[r²SCAN] BN (F-43m): volume = 5.9 Å^3/atom [experiment: volume 5.91 Å³/atom (diffraction)]
[GGA-PBE] ZrSnS3Te (P1), 1 + 1 superlattice: volume = 33.9 Å^3/atom
[EAM (force field)] B2 CoAl: volume = 10.9 Å^3/atom
[r²SCAN] antifluorite Rb2Se, -1.5% (001) biaxial strain: volume = 42.7 Å^3/atom [experiment: unstrained Rb2Se (Fm-3m): volume 42.97 Å³/atom (diffraction)]
[r2SCAN+rVV10] MgTiNi2Sb2 (I-42d, tetragonal): volume = 17.4 Å^3/atom
[r²SCAN] Ba(SCN)2 (C2/m, monoclinic): volume = 22.6 Å^3/atom [experiment: Ba(SCN)2 (C2/c): volume 21.29 Å³/atom (diffraction)]
[r²SCAN] AlB2-type ZrB2 (P6/mmm), -1% biaxial strain in the (10-10) plane: volume = 10.1 Å^3/atom [experiment: unstrained ZrB2 (P6/mmm): volume 10.18 Å³/atom (diffraction)]
[r2SCAN+rVV10] RbGeH3 (R3m, rhombohedral): volume = 20.2 Å^3/atom
[GGA-PBEsol] Cd2Zn2Se3Te (Cm, monoclinic): volume = 26.5 Å^3/atom
[AM05] KF (Fm-3m), at 10 GPa: volume = 15.8 Å^3/atom [experiment: KF (Fm-3m) at ambient pressure: volume 19.11 Å³/atom (diffraction)]
[PET-OMat-S (machine-learned potential)] calcite CaCO3 (R-3c), at 10 GPa: volume = 11.4 Å^3/atom [experiment: CaCO3 (R-3c) at ambient pressure: volume 12.25 Å³/atom (297 K, diffraction)]
[PET-OMAD-S (machine-learned potential)] beta-MoB (Cmcm): volume = 10.2 Å^3/atom [experiment: MoB (I41/amd): volume 10.23 Å³/atom (diffraction)]
[GGA-PBEsol] YOsBeH6 (F-43m): volume = 8.8 Å^3/atom
[r2SCAN+rVV10] SnBrCl (Pnma, orthorhombic): volume = 27.4 Å^3/atom
[r2SCAN+rVV10] GeNb2Te4 (P21/c): volume = 26.6 Å^3/atom
[WC] La5YO9 (R3): volume = 15.6 Å^3/atom
[GGA-PBE] ZrTiBi (I4/mmm, tetragonal): volume = 22.0 Å^3/atom
[r²SCAN] SrNbVO6 (Cm, monoclinic): volume = 13.8 Å^3/atom
[r²SCAN] CuF3 (Pm-3m, cubic): volume = 12.9 Å^3/atom
[r²SCAN] YRh2Si2 (I4/mmm, tetragonal): volume = 16.3 Å^3/atom
[r2SCAN+D4] BiHgO2Br (Pbcn, orthorhombic): volume = 20.3 Å^3/atom
[r2SCAN+rVV10] K2BaSrAs2 (R3m, rhombohedral): volume = 37.2 Å^3/atom
[r²SCAN] rock salt CsF: volume = 27.2 Å^3/atom [experiment: volume 27.11 Å³/atom (diffraction)]
[r²SCAN] HfZrGe4 (Amm2, orthorhombic): volume = 18.0 Å^3/atom